## SiC (P3m1)
PET-OMAD-S (machine-learned potential) results
transverse wave speed c_T in a polycrystalline solid: 7.426 km/s
Debye temperature derived from elastic moduli: 1117 K
experiment: SiC (3C, F-43m): Debye temperature = 1200 K (300 K); SiC (phase not stated): transverse speed of sound = 7.8 km/s (ceramic, armour-grade tile, density 3.154 g/cm3, ultrasonic)

## alpha-AlF3 (R-3c, rhombohedral)
DD-RSH-CAM results
calculated VBM–CBM gap: 15.49 eV
experiment: band gap = 11.0 eV (approximate value)

## rhombohedral LiBiI (R-3m, rhombohedral)
r2SCAN+rVV10 results
mean atomic volume: 34.1 Å3/atom

## hexagonal Tc3Al (P63/mmc, hexagonal)
PBEsol results
mean atomic volume: 14.1 Å3/atom

## hexagonal close-packed Y
MEAM (force field) results
lowest q = 0 optical phonon frequency ν_opt (minus sign if imaginary): 97.84 cm⁻¹

## hexagonal KSr(CO3)F (P-6m2, hexagonal)
DD-r2SCANH with spin-orbit coupling results
calculated VBM–CBM gap: 8.74 eV
experiment: optical gap = 6.36 eV (single crystal, UV transmission cut-off wavelength)

## L12 Ag3Au (Pm-3m)
PBEsol results
remark: without LO-TO splitting
highest optical phonon frequency at Γ: 173 cm⁻¹

## CuBO2 delafossite
r2SCAN, harmonic results
lowest Γ-point optical phonon frequency (r2SCAN, negative if imaginary): -306 cm⁻¹
maximum Γ-point phonon frequency ω_max (r²SCAN, no non-analytic term correction): 920 cm⁻¹
r2SCAN frequency of the softest cell-doubling mode (imaginary shown as negative): -318 cm⁻¹
r2SCAN imaginary soft-mode frequency (most negative value, 0 if none): -366 cm⁻¹
highest phonon frequency calculated with r2SCAN: 1093 cm⁻¹

## monoclinic PdPtCl4 (Pc, monoclinic), atomically thin sheet, 1L
LDA results
remark: doubtful: it includes the strain energy of another functional's geometry
cleaving energy: 0.37 J/m²

## β-InSe (P63/mmc), sheet, 2 layers
PBE+D3(BJ) results
cleaving energy: 0.30 J/m²

## NbMo (Pm-3m)
r²SCAN results
DOS within ~0.2 eV of E_F: 0.567 states/eV per atom
directionally averaged bare plasma frequency: 8.348 eV
directionally averaged resistivity–mean free path product: 6.521 10⁻¹⁶ Ω m²

## cubic Te3Se5 (Pm-3m, cubic)
WC results
mean atomic volume: 25.2 Å3/atom